{"compound": "EuCuP2O7", "space_group": "P-1", "method": "HSE06", "theoretical E_g [eV]": 0.1}
{"compound": "tetragonal VPt intermetallic", "space_group": "P4/mmm, no. 123", "system": "(001)-plane biaxial strain: +1%", "method": "HSE12s+SOC", "theoretical E_g [eV]": 0.0}
{"compound": "monoclinic Zn2Si2PSb3", "space_group": "C2, no. 5", "method": "PBEsol", "theoretical E_g [eV]": 0.6}
{"compound": "tetragonal Hg2GeSiP4", "space_group": "I-4, no. 82", "method": "GW (G₀W₀@r²SCAN)", "theoretical E_g [eV]": 1.4}
{"compound": "tetragonal TaVIr2 intermetallic", "space_group": "I-4m2, no. 119", "system": "at the lattice parameters of TaCoIr2", "method": "LDA", "theoretical E_g [eV]": 0.0}
{"compound": "tetragonal Sr2CuInO3Se", "space_group": "P4/nmm, no. 129", "experimental value": "band gap 1.88 eV (powder, diffuse reflectance)", "method": "evGW0@r²SCAN", "theoretical E_g [eV]": 1.5}
{"compound": "cubic SrO2 (strontium oxide)", "space_group": "Pa-3, no. 205", "method": "HSE06", "theoretical E_g [eV]": 5.2}
{"compound": "orthorhombic Ba4YSbO8", "space_group": "Cmmm, no. 65", "method": "HSE06", "theoretical E_g [eV]": 4.7}
{"compound": "C24H28N2O4", "space_group": "C2/c", "system": "at 2 GPa", "method": "SCAN0", "theoretical E_g [eV]": 3.0}
{"compound": "monoclinic Tl3Ca2CeSe6 (thallium calcium cerium selenide)", "space_group": "C2/m, no. 12", "method": "r²SCAN+rVV10", "theoretical E_g [eV]": 0.0}
{"compound": "trigonal BaZnPH", "space_group": "P3m1, no. 156", "method": "rSCAN", "theoretical E_g [eV]": 1.6}
{"compound": "monoclinic C8H8N2O2", "space_group": "C2/c, no. 15", "system": "under an applied pressure of 3 GPa", "method": "HISS", "theoretical E_g [eV]": 3.7}
{"compound": "orthorhombic IrRh3Al12 intermetallic", "space_group": "Imm2, no. 44", "method": "LDA", "theoretical E_g [eV]": 0.0}
{"compound": "monoclinic LiFe(SeO4)2", "space_group": "C2/m, no. 12", "method": "HSE06", "theoretical E_g [eV]": 3.5}
{"compound": "In4AlP3Sb2", "space_group": "Imm2", "system": "on the lattice of In4AlAs3Sb2", "method": "r2SCAN", "theoretical E_g [eV]": 0.2}
{"compound": "Cr3Ge", "space_group": "Pm-3n", "experimental value": "band gap 0 eV (A15, a metal, no gap)", "method": "WC", "theoretical E_g [eV]": 0.0}
{"compound": "tetragonal ZnSiN2", "space_group": "P41212, no. 92", "method": "DD-r²SCANH with spin-orbit coupling", "theoretical E_g [eV]": 5.0}
{"compound": "rhombohedral PbSnPo2", "space_group": "R-3m, no. 166", "system": "(11-20)-oriented surface, slab thickness = 4.6 Å", "method": "HISS", "theoretical E_g [eV]": 1.1}
{"compound": "trigonal V4Cr3Ru2 intermetallic", "space_group": "P-3m1, no. 164", "method": "r2SCAN", "theoretical E_g [eV]": 0.0}
{"compound": "tetragonal CuGaGeS4", "space_group": "I-4, no. 82", "method": "HSE06", "theoretical E_g [eV]": 2.8}
{"compound": "tetragonal CuIn2AsS2", "space_group": "I-4m2, no. 119", "method": "HSE06", "theoretical E_g [eV]": 0.7}
{"compound": "BaLa2O3", "space_group": "P-3m1", "method": "HSEsol+SOC", "theoretical E_g [eV]": 0.0}
{"compound": "tetragonal SrAl2S4 (strontium aluminum sulfide)", "space_group": "I422, no. 97", "system": "at the lattice parameters of BaAl2S4", "method": "HSE06", "theoretical E_g [eV]": 4.7}
{"compound": "Cu2CdGeS2Te2", "space_group": "Fmm2", "method": "r2SCAN", "theoretical E_g [eV]": 0.2}
{"compound": "orthorhombic KGdMgTe3 (potassium gadolinium magnesium telluride)", "space_group": "Cmcm, no. 63", "method": "HSE06", "theoretical E_g [eV]": 2.3}
{"compound": "monoclinic Ag4CdSi2S7", "space_group": "Cc, no. 9", "method": "HSE06", "theoretical E_g [eV]": 2.4}
{"compound": "cubic Ba2NdSbO6", "space_group": "Fm-3m, no. 225", "method": "HSE06", "remark": "4f levels left out", "theoretical E_g [eV]": 5.7}
{"compound": "K2TlPO4", "space_group": "I-42m", "method": "HSEsol", "theoretical E_g [eV]": 4.8}
{"compound": "RbLaSnS4", "space_group": "P21/m", "method": "HSE06", "theoretical E_g [eV]": 3.1}
{"compound": "monoclinic CuAmCl6 (copper americium chloride)", "space_group": "C2/m, no. 12", "method": "HSE06", "theoretical E_g [eV]": 1.2}
{"compound": "Ba4PbBr10", "space_group": "I4/m", "method": "GAM", "theoretical E_g [eV]": 3.5}
{"compound": "trigonal NaLiZnTe2 (sodium lithium zinc telluride)", "space_group": "P3m1, no. 156", "system": "(0001)-plane biaxial strain: -1.5%", "method": "ωB97X", "theoretical E_g [eV]": 6.0}